First-principles data

Formula & Symmetry & Functional & Result & experimental value \\
\hline
Ti$_2$Cu & I4/mmm & DFT (r2SCAN) & elastic shear modulus 60.5 GPa; Young modulus 158 GPa; lateral contraction ratio ν 0.30; calculated density 5.80 g/cc; incompressibility K 134 GPa; universal anisotropy index (5G_V/G$_R$ + K$_V$/K$_R$ − 6) 0.96 & - \\
Re$_2$SbO$_6$ & C2/c & DFT (r2SCAN) & elastic shear modulus 100 GPa; Young modulus 249 GPa; lateral contraction ratio ν 0.24; calculated density 9.01 g/cc; incompressibility K 156 GPa; universal anisotropy index (5G_V/G$_R$ + K$_V$/K$_R$ − 6) 1.3 & - \\
ordered Mg$_{0.5}$Cd$_{0.5}$Te & I$\bar{4}$2d & r2SCAN+rVV10 & elastic shear modulus 13.2 GPa; Young modulus 35.8 GPa; lateral contraction ratio ν 0.35; calculated density 4.79 g/cc; incompressibility K 40.4 GPa; universal anisotropy index (5G_V/G$_R$ + K$_V$/K$_R$ − 6) 1.0 & - \\
Ca2ScHfO6 & P21/c & DFT (r2SCAN) & elastic shear modulus 59.2 GPa; Young modulus 157 GPa; lateral contraction ratio ν 0.32; calculated density 5.24 g/cc; incompressibility K 148 GPa; universal anisotropy index (5G_V/G$_R$ + K$_V$/K$_R$ − 6) 0.27 & - \\
Zr$_2$NiZn$_6$ & P$\bar{3}$m1 & DFT (r2SCAN) & elastic shear modulus 44.1 GPa; Young modulus 118 GPa; lateral contraction ratio ν 0.34; calculated density 7.59 g/cc; incompressibility K 119 GPa; universal anisotropy index (5G_V/G$_R$ + K$_V$/K$_R$ − 6) 1.7 & - \\
MnNi$_4$Sn & C2/m & DFT (r2SCAN) & elastic shear modulus 67.5 GPa; Young modulus 179 GPa; lateral contraction ratio ν 0.32; calculated density 9.07 g/cc; incompressibility K 167 GPa; universal anisotropy index (5G_V/G$_R$ + K$_V$/K$_R$ − 6) 1.2 & - \\
Cu$_2$AuGa & Pmmn & DFT (r2SCAN) & elastic shear modulus 40.1 GPa; Young modulus 110 GPa; lateral contraction ratio ν 0.37; calculated density 11.8 g/cc; incompressibility K 144 GPa; universal anisotropy index (5G_V/G$_R$ + K$_V$/K$_R$ − 6) 0.14 & - \\
trititanium aluminide (Ti$_3$Al) & Pm$\bar{3}$n & DFT (r2SCAN) & elastic shear modulus 60.7 GPa; Young modulus 154 GPa; lateral contraction ratio ν 0.27; calculated density 4.21 g/cc; incompressibility K 111 GPa; universal anisotropy index (5G_V/G$_R$ + K$_V$/K$_R$ − 6) 0.07 & Ti3Al (P63/mmc): shear modulus = 59 GPa, Young's modulus = 145 GPa (polycrystal, 298 K, stoichiometric binary), Poisson's ratio = 0.31 (polycrystal, 298 K), density = 4.2 g/cm³, bulk modulus = 113 GPa \\
ZnBe4Se5 & C2 & r2SCAN+rVV10 & elastic shear modulus 50 GPa; Young modulus 123 GPa & - \\
Sc$_7$B$_8$O$_3$ & P$\bar{3}$m1 & DFT (r2SCAN) & elastic shear modulus 174 GPa; Young modulus 399 GPa & - \\
ordered Mg$_{0.5}$Cd$_{0.5}$GeAs$_2$ & I$\bar{4}$ & DFT (r2SCAN) & elastic shear modulus 30 GPa; Young modulus 78 GPa & - \\
MoRhPt & Imm2 & DFT (r2SCAN) & elastic shear modulus 149 GPa; Young modulus 382 GPa; lateral contraction ratio ν 0.28; calculated density 14.9 g/cc; incompressibility K 292 GPa; universal anisotropy index (5G_V/G$_R$ + K$_V$/K$_R$ − 6) 0.63 & - \\
La2Fe5B4 & Fmmm & DFT (r2SCAN) & elastic shear modulus 80.1 GPa; Young modulus 202 GPa; lateral contraction ratio ν 0.26; calculated density 7.05 g/cc; incompressibility K 140 GPa; universal anisotropy index (5G_V/G$_R$ + K$_V$/K$_R$ − 6) 0.42 & - \\
VPd9Ga2 & P4/mmm & DFT (r2SCAN) & elastic shear modulus 59.5 GPa; Young modulus 160 GPa; lateral contraction ratio ν 0.35; calculated density 10.9 g/cc; incompressibility K 176 GPa; universal anisotropy index (5G_V/G$_R$ + K$_V$/K$_R$ − 6) 1.3 & - \\
Ba$_2$Pd$_5$Ga$_4$ & Fmmm & DFT (r2SCAN) & elastic shear modulus 28.0 GPa; Young modulus 74.9 GPa; lateral contraction ratio ν 0.34; calculated density 7.88 g/cc; incompressibility K 73.0 GPa; universal anisotropy index (5G_V/G$_R$ + K$_V$/K$_R$ − 6) 1.0 & - \\
La$_2$ZrRh$_4$Sb$_3$ & P$\bar{4}$m2 & DFT (r2SCAN) & elastic shear modulus 28.0 GPa; Young modulus 77.6 GPa; lateral contraction ratio ν 0.39; calculated density 8.77 g/cc; incompressibility K 111 GPa; universal anisotropy index (5G_V/G$_R$ + K$_V$/K$_R$ − 6) 0.93 & - \\
ZnMn$_2$GaO$_6$ & P1 & r2SCAN+U & elastic shear modulus 82.7 GPa; Young modulus 218 GPa; lateral contraction ratio ν 0.32; calculated density 5.75 g/cc; incompressibility K 196 GPa; universal anisotropy index (5G_V/G$_R$ + K$_V$/K$_R$ − 6) 0.46 & - \\
Ba$_2$AlSb$_2$ & Ibam & r2SCAN+rVV10 & elastic shear modulus 16.3 GPa; Young modulus 42.3 GPa; lateral contraction ratio ν 0.30; calculated density 5.01 g/cc; incompressibility K 34.5 GPa; universal anisotropy index (5G_V/G$_R$ + K$_V$/K$_R$ − 6) 1.1 & - \\
FeTa$_2$Se$_5$ & Cmcm & r2SCAN+rVV10 & elastic shear modulus 20.7 GPa; Young modulus 52.2 GPa; lateral contraction ratio ν 0.26; calculated density 7.59 g/cc; incompressibility K 31.3 GPa; universal anisotropy index (5G_V/G$_R$ + K$_V$/K$_R$ − 6) 4.9 & - \\
lead hydroxyiodide (Pb(OH)I) & Pnma & DFT (r2SCAN) & elastic shear modulus 11.2 GPa; Young modulus 29.2 GPa; lateral contraction ratio ν 0.30; calculated density 6.59 g/cc; incompressibility K 24.5 GPa; universal anisotropy index (5G_V/G$_R$ + K$_V$/K$_R$ − 6) 0.19 & density = 6.827 g/cm³ (iodolaurionite, single crystal, 288 K, specific gravity) \\
CoGa$_2$Se$_4$ & P$\bar{3}$m1 & r2SCAN+rVV10 & elastic shear modulus 21.6 GPa; Young modulus 55.3 GPa; lateral contraction ratio ν 0.28; calculated density 5.52 g/cc; incompressibility K 37.9 GPa; universal anisotropy index (5G_V/G$_R$ + K$_V$/K$_R$ − 6) 2.5 & - \\
Ta6Nb2O13F11 & C2/m & DFT-PBEsol & elastic shear modulus 71 GPa; Young modulus 184 GPa & - \\
Sc$_2$ZrGa$_9$ & P4/mmm & DFT (r2SCAN) & elastic shear modulus 35.2 GPa; Young modulus 93.3 GPa; lateral contraction ratio ν 0.33; calculated density 6.61 g/cc; incompressibility K 89.7 GPa; universal anisotropy index (5G_V/G$_R$ + K$_V$/K$_R$ − 6) 0.30 & - \\
PbPtF6 & R-3m & DFT (r2SCAN) & elastic shear modulus 21.1 GPa; Young modulus 57.3 GPa; lateral contraction ratio ν 0.36; calculated density 7.87 g/cc; incompressibility K 66.7 GPa; universal anisotropy index (5G_V/G$_R$ + K$_V$/K$_R$ − 6) 1.3 & density = 7.98 g/cm³ (BaGeF6 type, powder) \\
MnPdPt$_2$O$_6$ & P2/m & r2SCAN+U & elastic shear modulus 74 GPa; Young modulus 198 GPa & - \\
Ba(O$_2$)F & Cm & DFT (r2SCAN) & elastic shear modulus 10.6 GPa; Young modulus 28.5 GPa; lateral contraction ratio ν 0.34; calculated density 4.66 g/cc; incompressibility K 26.1 GPa; universal anisotropy index (5G_V/G$_R$ + K$_V$/K$_R$ − 6) 5.0 & - \\
ZrNiGe & Pnma & DFT (r2SCAN) & elastic shear modulus 90 GPa; Young modulus 228 GPa & - \\
Sc$_3$S$_2$ & R$\bar{3}$m & DFT-PBEsol & elastic shear modulus 48 GPa; Young modulus 123 GPa & - \\
CdBeSe$_2$ & I$\bar{4}$2d & r2SCAN+rVV10 & elastic shear modulus 29 GPa; Young modulus 77 GPa & - \\
Pt$_8$DyP$_2$ & C2/m & DFT (r2SCAN) & elastic shear modulus 53.1 GPa; Young modulus 146 GPa; lateral contraction ratio ν 0.38; calculated density 16.6 g/cc; incompressibility K 197 GPa; universal anisotropy index (5G_V/G$_R$ + K$_V$/K$_R$ − 6) 0.32 & - \\
InAlWO6 & P-31c & DFT (r2SCAN) & elastic shear modulus 89.1 GPa; Young modulus 231 GPa; lateral contraction ratio ν 0.29; calculated density 7.09 g/cc; incompressibility K 182 GPa; universal anisotropy index (5G_V/G$_R$ + K$_V$/K$_R$ − 6) 0.23 & - \\
Sb2AsTe2 & C2/m & r2SCAN+D4 & elastic shear modulus 12 GPa; Young modulus 32 GPa & - \\